Experimental results

## Rb2PdN2Cl2O4 (Cmce, 44 atoms per cell, diffraction)
Lab-measured results
conventional cell volume: 911.4 Å³

## VP2Pb2O9 (P21/c, 56 atoms per cell, 293 K, diffraction)
Lab-measured results
conventional cell volume: 763.6 Å³

## Rb2TcF6 (K2GeF6 type, P-3m1, 9 atoms per cell)
Lab-measured results
conventional cell volume: 148.9 Å³

## NdMg2 (Fd-3m, Z = 8, diffraction)
Lab-measured results
conventional cell volume: 649.9 Å³

## CaMg(CO3)2 (dolomite, R-3, hexagonal axes, 30 atoms per cell)
Lab-measured results
conventional cell volume: 323.8 Å³

## BeTe (B3, F-43m, Z = 4)
Lab-measured results
conventional cell volume: 178.2 Å³

## Dy (hcp, P63/mmc, 2 atoms per cell)
Lab-measured results
conventional cell volume: 62.25 Å³

## GdB6 (Pm-3m, Z = 1, 300 K, X-ray diffraction)
Lab-measured results
conventional cell volume: 69.29 Å³

## V3Rh (Cr3Si type (A15), Pm-3n, Z = 2)
Lab-measured results
conventional cell volume: 109.6 Å³

## MnC6O2N10H8 (Aea2, Z = 4, 113 K, diffraction)
Lab-measured results
conventional cell volume: 1048 Å³

## CdSe (hexagonal, P63mc, Z = 2)
Lab-measured results
conventional cell volume: 112.3 Å³

## Cu2GeSe3 (Cc, 24 atoms per cell, 293 K, diffraction)
Lab-measured results
conventional cell volume: 515.6 Å³

## YbIrSn (Fe2P type, P-62m, 9 atoms per cell)
Lab-measured results
conventional cell volume: 181.2 Å³

## Ba3Zr2S7 (P42/mnm, Z = 4, 153 K, diffraction)
Lab-measured results
conventional cell volume: 1263 Å³

## Sr2VO4 (I4/mmm, Z = 2, powder, 305 K, synchrotron XRD)
Lab-measured results
conventional cell volume: 185 Å³

## ZrSiO4 (I41/a, 24 atoms per cell, diffraction)
Lab-measured results
conventional cell volume: 242.2 Å³

## KC6O4NH8 (C2/c, 160 atoms per cell, 100 K, diffraction)
Lab-measured results
conventional cell volume: 1656 Å³

## Mg2Gd (C15, Fd-3m, Z = 8)
Lab-measured results
conventional cell volume: 625 Å³

## Sm2SrAl2O7 (Ruddlesden-Popper n=2, I4/mmm, 24 atoms per cell)
Lab-measured results
conventional cell volume: 274.4 Å³

## CdSe (wurtzite, P63mc, Z = 2, 298 K, X-ray diffraction)
Lab-measured results
conventional cell volume: 112 Å³

## Na3In2Ag (Fd-3m, Z = 16, diffraction structure determination)
Lab-measured results
conventional cell volume: 2579 Å³

## LiCoO2 (R-3m, hexagonal axes, 12 atoms per cell, powder)
Lab-measured results
conventional cell volume: 96.62 Å³

## BN (wurtzite, P63mc, Z = 2, 298 K)
Lab-measured results
conventional cell volume: 23.8 Å³

## HgS (P3121, 6 atoms per cell, diffraction)
Lab-measured results
conventional cell volume: 143 Å³

## YGeAu (P63mc, 6 atoms per cell, diffraction)
Lab-measured results
conventional cell volume: 123.1 Å³

## C14H17 (P-1, Z = 2, 120 K, diffraction)
Lab-measured results
conventional cell volume: 552.1 Å³

## TiSi2 (Fddd, 24 atoms per cell, diffraction)
Lab-measured results
conventional cell volume: 335 Å³

## Hg3AsS4Br (P63mc, Z = 2, single crystal, 293 K, single-crystal X-ray diffraction)
Lab-measured results
conventional cell volume: 447.7 Å³

## Ca5Hg3 (Cr5B3 type, I4/mcm, 32 atoms per cell)
Lab-measured results
conventional cell volume: 984.3 Å³

## CoTe (B8, P63/mmc, 4 atoms per cell)
Lab-measured results
conventional cell volume: 70.01 Å³

## AgH2C2S2N2Cl (P212121, 40 atoms per cell, 294 K, diffraction)
Lab-measured results
conventional cell volume: 627.4 Å³

## NdMnO3 (Pnma, Z = 4, diffraction)
Lab-measured results
conventional cell volume: 238.9 Å³